Simulation summary

manganese tungsten oxide (MnWO4) in P2/c
functional: r²SCAN+U
constant-volume heat capacity at 50 K: 16.8 J/(mol K)
constant-volume heat capacity at 100 K: 47.4 J/(mol K)
constant-volume heat capacity at 200 K: 89.4 J/(mol K)
constant-volume heat capacity at 298 K: 112.2 J/(mol K)
constant-volume heat capacity at 600 K: 137.4 J/(mol K)
constant-volume heat capacity at 1000 K: 144.6 J/(mol K)
measured: heat capacity = 29.7 cal/(mol K) (298 K)

CaCu5-type YNi5
functional: r²SCAN
constant-volume heat capacity at 50 K: 32.4 J/(mol K)
constant-volume heat capacity at 100 K: 86.4 J/(mol K)
constant-volume heat capacity at 200 K: 127.8 J/(mol K)
constant-volume heat capacity at 298 K: 139.2 J/(mol K)
constant-volume heat capacity at 600 K: 147.0 J/(mol K)
constant-volume heat capacity at 1000 K: 148.8 J/(mol K)

Bi4 Se3 Te3 in Cm
functional: r²SCAN+rVV10
constant-volume heat capacity at 50 K: 146 J/(mol K)
constant-volume heat capacity at 100 K: 213 J/(mol K)
constant-volume heat capacity at 200 K: 239 J/(mol K)
constant-volume heat capacity at 298 K: 245 J/(mol K)
constant-volume heat capacity at 600 K: 248 J/(mol K)
constant-volume heat capacity at 1000 K: 249 J/(mol K)

Ba2 Hf1 S5 Zn1 in Cmc21
functional: r²SCAN+rVV10
constant-volume heat capacity at 50 K: 68.4 J/(mol K)
constant-volume heat capacity at 100 K: 135.9 J/(mol K)
constant-volume heat capacity at 200 K: 191.7 J/(mol K)
constant-volume heat capacity at 298 K: 208.8 J/(mol K)
constant-volume heat capacity at 600 K: 220.5 J/(mol K)
constant-volume heat capacity at 1000 K: 223.2 J/(mol K)

I1 In1 Te1 in P21/c
functional: r²SCAN+rVV10
constant-volume heat capacity at 50 K: 43.5 J/(mol K)
constant-volume heat capacity at 100 K: 61.8 J/(mol K)
constant-volume heat capacity at 200 K: 71.1 J/(mol K)
constant-volume heat capacity at 298 K: 72.9 J/(mol K)
constant-volume heat capacity at 600 K: 74.4 J/(mol K)
constant-volume heat capacity at 1000 K: 74.7 J/(mol K)

calcite-type zinc(II) carbonate (ZnCO3)
functional: r²SCAN
constant-volume heat capacity at 50 K: 10.0 J/(mol K)
constant-volume heat capacity at 100 K: 34.0 J/(mol K)
constant-volume heat capacity at 200 K: 62.0 J/(mol K)
constant-volume heat capacity at 298 K: 77.5 J/(mol K)
constant-volume heat capacity at 600 K: 103.0 J/(mol K)
constant-volume heat capacity at 1000 K: 115.0 J/(mol K)
measured: heat capacity = 79.7 J/(mol K) (298.15 K, evaluated table of thermochemical data)

F5 Fe1 Mg1 in P21/c
functional: r²SCAN+U
constant-volume heat capacity at 50 K: 23.1 J/(mol K)
constant-volume heat capacity at 100 K: 65.8 J/(mol K)
constant-volume heat capacity at 200 K: 119.7 J/(mol K)
constant-volume heat capacity at 298 K: 143.5 J/(mol K)
constant-volume heat capacity at 600 K: 165.2 J/(mol K)
constant-volume heat capacity at 1000 K: 171.5 J/(mol K)

yttrium dioxycarbonate (Y2O2(CO3)) in Cmcm
functional: r²SCAN
constant-volume heat capacity at 50 K: 18.4 J/(mol K)
constant-volume heat capacity at 100 K: 58.4 J/(mol K)
constant-volume heat capacity at 200 K: 110.4 J/(mol K)
constant-volume heat capacity at 298 K: 137.6 J/(mol K)
constant-volume heat capacity at 600 K: 173.6 J/(mol K)
constant-volume heat capacity at 1000 K: 188.0 J/(mol K)